Crystal & Symmetry & Case & Method & Result & experiment \\
\hline
Si (silicon) & - & defect pair of a substitutional Sn impurity and a substitutional Sn impurity & HSE06 & net spin moment (charge 0) 0 μB & - \\
monoclinic Sn$_4$Ag$_2$In & C2/m, #12 & - & vdW-DF-cx & theoretical band gap 0.00 eV & - \\
ε-titanium monoxide & - & +1.5% biaxial strain parallel to (0001) & MN15-L & density of states within about 0.2 eV of the Fermi level 0.099 states/eV per atom & - \\
triclinic AuFeBrCl$_3$ & P1, #1 & - & r²SCAN+U+rVV10 shifted to the HSE06 gap & theoretical onset above band gap 0.13 eV; onset of direct absorption at 10 per μm 2.71 eV; direct absorption at 589 nm 0.00 per μm; efficiency of an ideal solar cell 0.5 μm thick by direct absorption 9.7 % & - \\
rhombohedral RhSrF$_6$ & R$\bar{3}$m, #166 & neutral F vacancy defect, supercell size: 24 atoms & HSE06 & density of states within about 0.4 eV of the Fermi level 0.030 states/eV per atom; spin polarisation near the Fermi level -43.33 %; net spin moment of the cell 2 μB; largest spin moment on one atom 0.681 μB & - \\
triclinic MoAg$_2$KCl$_8$ & P$\bar{1}$, #2 & - & r²SCAN+U+rVV10 & states at the Fermi level per eV per atom of its element (Ag 4d) 0.23; states at the Fermi level per eV per atom of its element (Mo 4d) 0.038; states at the Fermi level per eV per atom of its element (Cl 3p) 0.094 & - \\
monoclinic OsNd$_2$NaO$_6$ & P2$_1$/c, #14 & at 300 kelvin & r2SCAN & lattice thermal conductivity (a) 3.1 W/(m K); lattice thermal conductivity (b) 3.5 W/(m K); lattice thermal conductivity (c) 2.7 W/(m K) & - \\
orthorhombic Sc$_2$Se & Pnma, #62 & - & HSE06 & sizes of the largest moments within atomic spheres (Sc) 0.17 μB & - \\
cubic Fe$_3$CoN$_4$ & P$\bar{4}$3m, #215 & j: 1.1, double counting: following, bands: r2scan, kelvin: 600 & r²SCAN+DMFT at 600 K with J = 1.1 eV, paramagnetic & paramagnet's gap by DMFT 0.0 eV & - \\
Chevrel phase Mo$_6$ErS$_8$ & - & - & r2SCAN & permittivity at 633 nm (ε1) 22; permittivity at 633 nm (ε2) 13 & - \\
HgGaAlTe4 & I-4 & - & r²SCAN shifted to the HSE06 gap + SOC & refractive index at 589 nm (across c) 3.64; refractive index at 589 nm (along c) 3.59 & - \\
orthorhombic SrPbO3 & Pnma & - & G0W0@r²SCAN (with r²SCAN's spin-orbit coupling added) & theoretical least direct gap by G0W0 with spin-orbit coupling 1.56 eV; theoretical excess of the least direct gap over the band gap by G0W0 with spin-orbit coupling 0.00 eV & - \\
monoclinic Ba$_6$Ge$_2$NH & P2$_1$/c, #14 & - & r²SCAN+rVV10 & volume 32.1 Å³/atom & - \\
rhombohedral FeBi$_2$YO$_6$ & R3, #146 & - & r²SCAN+U & shear modulus 26.3 GPa; Young's modulus 71.2 GPa; Poisson ratio 0.35; density 7.68 g/cm³; hydrostatic bulk modulus 74.4 GPa; universal anisotropy index 4.0 & - \\
orthorhombic Sn$_2$PtRh & Pmc2$_1$, #26 & - & r2SCAN & interband ε2 (0.5 eV) 19; interband ε2 (0.75 eV) 28; interband ε2 (1 eV) 37; interband ε2 (1.25 eV) 41; interband ε2 (1.5 eV) 23; interband ε2 (2 eV) 18 & - \\
Ba2ZnZrS5 & Cmc21 & - & r²SCAN+rVV10 & nearest neighbours (Zn–S) 2.25 Å; nearest neighbours (Zr–S) 2.47 Å; nearest neighbours (Ba–S) 3.04 Å & - \\
trigonal Ag$_2$RbFrTe$_2$ & P$\bar{3}$m1, #164 & at 1.5 GPa & HSE06 & change in volume -5.983 % & - \\
Na2HPO4 & P21 & - & r2SCAN & energy of formation -2.17 eV/atom & Na2HPO4 (P21/m): formation enthalpy = -1748.1 kJ/mol, or -2.2647 eV/atom (298 K) \\
trigonal Y$_2$NaNS$_2$ & P$\bar{3}$m1, #164 & neutral N vacancy defect, N-rich limit & r2SCAN & defect formation energy 3.65 eV & - \\
Sr2PdGa3 & P-6m2 & - & r2SCAN & net moment 0.00 μB/atom & - \\
tetragonal Y$_8$Ge$_5$Se & I$\bar{4}$, #82 & - & r2SCAN & states at the Fermi level 0.58 per eV per atom & - \\
orthorhombic IrRhO$_4$ & Cmmm, #65 & - & r2SCAN & energy of formation -0.98 eV/atom & - \\
Ru₆UP₄ & P6̄m2 & - & r2SCAN & interband ε2 (3 eV) 20; interband ε2 (5 eV) 11 & - \\
cubic rubidium magnesium chloride & - & - & r²SCAN+D3(BJ)-ATM & volume 24.7 Å³/atom & RbMgCl3 (P63/mmc): volume = 25.54 Å³/atom (diffraction) \\
CaMn2Al9 & P6/mmm & - & r2SCAN & mean spins with what they induce (Mn) 1.89 μB & - \\
Mg2FeNb2O8 & C2/c & - & HSE06 & free path beyond which half of the heat is carried at 300 K by the Boltzmann equation in HSE06 16.7 nm; share of the heat-carrying phonons' scattering that is by four-phonon collisions at 300 K by the Boltzmann equation in HSE06 5.7 % & - \\
monoclinic SnTiLi$_4$O$_6$ & C2/m, #12 & - & r²SCAN+D3(BJ)-ATM & static permittivity 18.0 & - \\
RbGe2Br5 & Cmcm & - & r²SCAN+rVV10 & field gradient Vzz (Rb) 0.93 ×10²¹ V/m²; field gradient's asymmetry (Rb) 0.09; quadrupole coupling size (Rb) 3.02 MHz; highest NQR line (Rb) 1.51 MHz; field gradient Vzz (Ge) -2.86 ×10²¹ V/m²; field gradient's asymmetry (Ge) 0.63 & - \\
C15H20N4 & C2/m & - & HSE06 & theoretical least direct gap 3.75 eV; theoretical band gap with spin-orbit coupling 3.70 eV & - \\
tetragonal CuAlN & P4/nmm, #129 & at 12 GPa & r2SCAN & theoretical band gap 0.00 eV & - \\
monoclinic CoLiF$_4$ & P2$_1$/c, #14 & - & r2SCAN & energy of formation -2.53 eV/atom & - \\
orthorhombic Ti$_2$CaO$_5$ & Pmmn, #59 & valence-band holes & HSE06 + SOC & Seebeck coefficient at 300 K (doping 1e+18 per cm³) 706 μV/K; Seebeck coefficient at 300 K (doping 1e+19 per cm³) 508 μV/K; Seebeck coefficient at 300 K (doping 1e+20 per cm³) 315 μV/K; Seebeck coefficient at 300 K (doping 1e+21 per cm³) 151 μV/K & - \\